Computed values

Ag₆TiCl₁₂ (space group R3̄, rhombohedral) was studied in r2SCAN+rVV10, where its plasma frequency equals 0.85 eV, its rms electron group velocity at EF equals 1.19 ×10⁵ m/s, its bulk resistivity × electron mean free path equals 90.7 ×10⁻¹⁶ Ω m², its minimum unscreened plasma frequency equals 0.15 eV, its largest principal plasma frequency equals 1.04 eV and its figure of merit ρλ along the optimal transport axis equals 61.7 ×10⁻¹⁶ Ω m².
Within DFT-r2SCAN, LaY₁₅Pt₁₆P₁₆ (space group Fmm2, orthorhombic) is found to have a magnetic moment of 0.0 μB/atom.
La₃W₂N₆ (space group I4/mmm, tetragonal) was studied in DFT-r2SCAN, where its width of the hyperbolic region equals 0.00 eV and its ⟨ε2^inter⟩ (800–2500 nm) equals 15.
Within DFT-r2SCAN, Cu₂ZnGeSe₂S₂ (space group Fmm2, orthorhombic) is found to have a Pugh's ratio B/G of 2.25, a speed of sound (longitudinal) of 4.87 km s⁻¹, a shear-wave speed cs of 2.57 km s⁻¹, an average speed of sound of 2.87 km s⁻¹, a Debye temperature θD of 315 K and a minimum lattice thermal conductivity κ_min of 0.75 W/m·K.
LaCuSnSe3 (space group P21/m) was studied in r2SCAN+SOC (remark: The undoped crystal's own electrons and holes change the coefficient by 10 μV/K or more up to 10¹⁸ per cm³ at 900 K, and the second set's often at heavier doping and lower temperature too. Those values hang on the gap, and on giving electrons and holes the same relaxation time. r2SCAN usually makes a gap too narrow), where its undoped thermopower at 600 K with ∇T along the direction of best electrical conduction equals -270 μV K⁻¹, its undoped thermopower at 900 K with ∇T along the direction of best electrical conduction equals -223 μV K⁻¹, its undoped Seebeck coefficient along the second-best conducting direction at 600 K equals -448 μV K⁻¹, its undoped Seebeck coefficient along the second-best conducting direction at 900 K equals -395 μV K⁻¹, its undoped Seebeck coefficient along the third-best conducting direction at 600 K equals 377 μV K⁻¹ and its undoped Seebeck coefficient along the third-best conducting direction at 900 K equals 154 μV K⁻¹.
Sc₆WSb₂ (space group P6̄2m, hexagonal) was studied in DFT-r2SCAN, where its 3d-projected local density of states at the Fermi level per eV per scandium atom equals 0.46, its 5d-projected local density of states at the Fermi level per eV per tungsten atom equals 0.070, its 5s-projected local density of states at the Fermi level per eV per antimony atom equals 0.006 and its 5p-projected local density of states at the Fermi level per eV per antimony atom equals 0.049.
The point defect Zn(Ga) in La₅Ru₂Ga (space group Fmmm, orthorhombic) (substituted fraction x = 1/4) was studied in DFT-HSE06 (remark: doubtful: the cells may differ in a second way, such as a distortion that only some of them made, so their differences needn't come from the stated change), where its substitution energy E_sub equals 0.7 eV.
Within DFT-HSE06, C10H16O5 (space group P21) is found to have a calculated smallest direct gap of 5.87 eV and a calculated band gap with SOC of 5.87 eV.
PbSnSTe (space group P4/mmm) was studied in DFT-r2SCAN, where its heat of formation equals -0.4 eV/atom.
Rh2Pt9Au (space group P4/mmm) was studied in DFT-r2SCAN, where its Curie point Tc equals 500 K, its mean-field critical temperature equals 740 K, its Weiss temperature equals 526 K and its magnon energy bandwidth equals 1080 meV.
Within r2SCAN with HSE06 band edges, the point defect As(S) in sodium tetrasulfide (NaS₂) (space group I4̄2d, tetragonal) (at (0.12, 0.65, 0.65), Wyckoff 16e, for the growth condition that minimizes the defect's E_f) is found to have a defect formation energy at mid-gap of 1.54 eV.
Fe₃Co (space group Pmma, orthorhombic) was studied in DFT-r2SCAN, where its absorption cross section per particle volume (C_abs/V) for a small sphere immersed in water, 400 to 700 nm equals 14 μm²/μm³ and its absorption cross section per particle volume (C_abs/V) for a small sphere immersed in water, 700 to 1350 nm equals 5.7 μm²/μm³.
C4H6CdClN2O4P (space group P-1) was studied in r2SCAN+rVV10, where its hull distance equals 207 meV/atom, its cohesive energy of the solid equals 4.56 eV/atom and its calculated density equals 2.65 g/cm^3.
The point defect V(O) in coesite (silica) (space group C2/c, monoclinic) (8f site at (0.23, 0.35, 0.67), most favorable growth conditions for the defect) was studied in r2SCAN with HSE06 band edges (remark: further charges may be stable), where its defect formation energy at mid-gap equals 1.29 eV.
Within r2SCAN with HSE06 band edges, the point defect N(S) in AgGaSiS₄ (space group I4̄, tetragonal) (remark: further charges may be stable) is found to have an ε(−/0) − Ev of 0.95 eV and an Ec − ε(−/0) of 2.61 eV.
Within r2SCAN+SOC, Ca₂Bi (space group I4/mmm, tetragonal) (remark: The undoped crystal's own electrons and holes change the coefficient by 10 μV/K or more up to 10¹⁹ per cm³ at 300 K, up to 10²⁰ at 600 K and up to 10²¹ at 900 K, and the second set's often at heavier doping and lower temperature too. Those values, of which some even have their sign reversed, hang on the gap, and on giving electrons and holes the same relaxation time. r2SCAN usually makes a gap too narrow. HSE06 gives these bands a gap of 0.44 eV) is found to have an intrinsic S at T = 300 K (DOS scattering model) of -237 μV K⁻¹, an intrinsic S at T = 600 K (DOS scattering model) of -196 μV K⁻¹ and an intrinsic S at T = 900 K (DOS scattering model) of -164 μV K⁻¹.
The point defect F(O) in BaLa₂ZnO₅ (space group I4/mcm, tetragonal) (Wyckoff 4c, x = 0, y = 0, z = 0, in the chemical potential limit that most favors the defect) was studied in r2SCAN with HSE06 band edges, where its defect formation energy at mid-gap equals -0.07 eV.
Within DFT-r2SCAN, Nd₂Mn₃Sb₄S₁₂ (space group P1̄, triclinic) is found to have a volume of 22 A^3/atom. When Nd2Mn3Sb4S12 (C2/m) is measured, the volume is 22.25 Å³/atom (293 K, diffraction).
alpha-ThSi2-type lanthanum digermanide (+0.5% uniaxial deformation along [001]) was studied in LDA+SOC, where its near-Fermi-level density of states (DOS, window half-width ≈ 0.2 eV) equals 0.391 states/eV per atom.
121Sb Mössbauer spectroscopy of SnSbTe₂ (space group P4/mmm, tetragonal) was studied in r2SCAN+rVV10, where its Sb Mössbauer isomer shift with respect to InSb equals -4.58 mm/s and its signed quadrupole coupling constant (QCC) of Sb equals -0.54 mm/s.
Within r2SCAN+rVV10, Ba₆Nb₅S₁₇ (space group P1, triclinic) is found to have a bandgap pressure coefficient αP of -27.4 meV/GPa, a calculated change in band gap per unit volumetric strain of 1.23 eV, a calculated hydrostatic deformation potential of the lowest direct gap (dE/d ln V) of 1.40 eV and a bulk modulus −V(∂P/∂V) of 44.7 GPa.
Within HSE06+SOC, the interface of In₀.₆₂₅Al₀.₀₆₂₅Ga₀.₃₁₂₅As with In₀.₇₅Al₀.₂₅As₀.₉₃₇₅Sb₀.₀₆₂₅, (001) orientation, at the in-plane lattice constant of GaP₀.₂₅Sb₀.₇₅ is found to have a CBM of In₀.₇₅Al₀.₂₅As₀.₉₃₇₅Sb₀.₀₆₂₅ relative to In₀.₆₂₅Al₀.₀₆₂₅Ga₀.₃₁₂₅As of 0.192 eV, a VBM of In₀.₆₂₅Al₀.₀₆₂₅Ga₀.₃₁₂₅As relative to In₀.₇₅Al₀.₂₅As₀.₉₃₇₅Sb₀.₀₆₂₅ of -0.0290 eV, a calculated Eg(In₀.₆₂₅Al₀.₀₆₂₅Ga₀.₃₁₂₅As) of 0.589 eV and a calculated Eg(In₀.₇₅Al₀.₂₅As₀.₉₃₇₅Sb₀.₀₆₂₅) of 0.751 eV.
LuFePoO₆ (space group P3̄1c, trigonal) was studied in r2SCAN+U, where its effective mass of holes in the a–b plane equals 8.0 mₑ and its hole eff. mass (c direction) equals 18 mₑ.
Within SCAN, ordered Sc₀.₅Ga₀.₅N (space group R3̄m, rhombohedral) is found to have a harmonic mean of the directional hole effective masses of 0.650 mₑ.